{"formula": "LiCs3F4", "sg": "#12", "xc": "DFT-r2SCAN", "Cs-projected ⟨ωph⟩ [1/cm]": 64, "Li-projected ⟨ωph⟩ [1/cm]": 444, "F-projected ⟨ωph⟩ [1/cm]": 180}
{"formula": "AlLiTe2", "sg": "#122", "xc": "DFT-HSE06", "theoretical lowest direct bandgap [eV]": 3.08, "theoretical band gap in the presence of spin-orbit coupling [eV]": 2.84}
{"formula": "SeOF2", "sg": "#29", "case": "2 GPa", "xc": "rVV10", "remark": "without LO-TO splitting", "maximum zone-center phonon frequency (no LO-TO splitting) [1/cm]": 858}
{"formula": "Au", "sg": "#166", "xc": "PET-MAD-S 1.6 (machine-learned potential)", "volume [A^3/atom]": 18, "lab value": "Au (Fm-3m): volume = 16.96 Å³/atom (diffraction)"}